DFT results

[GGA-PBEsol] Cd2Ba6Li2S9 [P3m1, trigonal]: formation energy = -1.65 eV per atom
[r²SCAN+D4] BiLi4S2Br3 [P3m1, trigonal]: volume = 23.9 Å³ per atom
[GW (G0W0@r²SCAN)] Li5VSi2O9 [P1]: calculated band gap = 7.14 eV
[GGA-PBEsol] NbIr [P4/mmm] (remark: without LO-TO splitting): highest zone-center phonon frequency = 209 cm⁻¹
[MACE-MPA-0 (machine-learned potential)] BaCu2Se2 [I4/mmm], -1.5% biaxial strain in the (001) plane: volume = 22.0 Å³ per atom [experiment: unstrained BaCu2Se2 (I4/mmm): volume = 21.52 Å³/atom (diffraction)]
[r²SCAN+rVV10] Mg2ZrI6 [P3m1]: formation energy = -1.13 eV per atom
[GGA-PBEsol] rock-salt SrS [Fm-3m, cubic], ε_biax = +4.5% in the (111) plane: volume = 27.9 Å³ per atom [experiment: unstrained SrS (Fm-3m): volume = 27.14 Å³/atom (diffraction)]
[GGA-PBEsol] rock-salt MgS: calculated smallest direct gap = 3.710 eV
[r²SCAN] 4H-SiC, doped with 10^16.4 cm⁻³ Ga, grown at 2200 °C with anion share 1 and 10^−1 bar of hydrogen, annealed at 1200 °C (remark: hydrogen from H2 or its compound with the anion, whichever gives it the lower chemical potential): log10 of the holes per cm³ = 16.17, acceptor level = 0.183 eV, log10 of the compensating charge per cm³ = 13.71
[r²SCAN] BeSiAsP [Cc, monoclinic]: Debye mean of the sound speeds = 5.03 km/s, highest sound speed in any direction = 7.84 km/s, lowest sound speed in any direction = 3.97 km/s, acoustic impedance of a polycrystal = 24.9 MRayl, least lattice thermal conductivity at 300 K by Cahill's model = 1.11 W/(m K)
[r²SCAN] galenobismutite (Bi2PbS4): electronic permittivity by r2SCAN = 12.23
[r²SCAN] TiHfCN [P4/mmm] (remark: without LO-TO splitting): highest zone-center phonon frequency = 632 cm⁻¹
[r²SCAN+rVV10] BN [Fmm2, orthorhombic] (remark: doubtful: it includes the strain energy of another functional's geometry): energy relative to the zinc blende structure = -22.02 meV/atom
[HSE] HfAsI [Pmmn, orthorhombic]: calculated least direct gap = 1.04 eV
[GGA-PBEsol] Li3Si [Pm-3m, cubic]: density = 1.357 g/cm³, mean distance to the nearest neighbour = 2.766 Å, lattice constant a = 3.911 Å, mean distance from the Li site to its 12 nearest neighbours = 2.766 Å
[r²SCAN] Na15Sn4 [I-43d]: density = 2.44 g/cm³, energy above competing phases = -27 meV/atom, cohesive energy = 1.75 eV/atom, states at Fermi level = 0.56 per eV per atom
[r²SCAN+rVV10] BaCN2 [Pnma, orthorhombic]: volume = 19.2 Å³ per atom
[r²SCAN] TlPt3As [P4mm, tetragonal]: resistivity at 300 K = 19.0 μΩ cm
[linear response in PBEsol] LiCuAs [F-43m]: electron-phonon coupling λ = 0.39
[PET-OMat-S (machine-learned potential)] TaTiC [P3m1] (remark: doubtful: the cell is unstable against strain in DFT): bulk modulus = 184 GPa
[r²SCAN+rVV10] ScI3Cl2 [C2/m]: net magnetic moment = 0.00 μB per atom
[r²SCAN] CoFeZr [Imma, orthorhombic]: formation energy = -0.21 eV per atom
[r²SCAN+rVV10] TlAgHg2S4 [I-4]: formation energy = -0.20 eV per atom
[r²SCAN with the coupling to phonons] CuHf2 [I4/mcm, tetragonal]: Sommerfeld coefficient γ in r2SCAN = 19.27 mJ/(mol K²)
[r²SCAN] IrCaSi [Pnma, orthorhombic]: density = 8.10 g/cm³, cohesive energy = 5.47 eV/atom, states at Fermi level = 0.42 per eV per atom
[GGA-PBE] Cr7Se8 [C2/m, monoclinic]: net magnetic moment = 0.26 μB per atom
[r²SCAN+D4] Hg3ZnBr4 [P-1]: density = 6.85 g/cm³, energy above competing phases = 24 meV/atom
[LDA] WC-type HfS: volume = 16.3 Å³ per atom
[GGA-PBEsol] Pt2Si [I4/mmm, tetragonal], ε_biax = +3% in the (001) plane: resistivity times mean free path, ρλ (in the basal plane) = 8.117 10⁻¹⁶ Ω m², resistivity times mean free path, ρλ (along c) = 16.16 10⁻¹⁶ Ω m², energy relative to the unstrained cell = 12.22 meV/atom, mean in-plane stress, positive in tension = -0.359 GPa
[HSE06@PBE] ordered In0.5Al0.5P [P-4m2, tetragonal], uniaxial [100] strain of -3.6%: calculated band gap = 1.92 eV [experiment: In0.5Al0.5P (alloy, F-43m): smallest direct gap = 2.69 eV (film, 5 K)]
[r²SCAN] Cs3V2O5F4 [P-1]: density = 3.74 g/cm³, energy above competing phases = 46 meV/atom, cohesive energy = 4.77 eV/atom
[r²SCAN] YCoC2 [Amm2]: density = 5.98 g/cm³, energy above competing phases = 5 meV/atom, cohesive energy = 6.40 eV/atom, states at Fermi level = 0.35 per eV per atom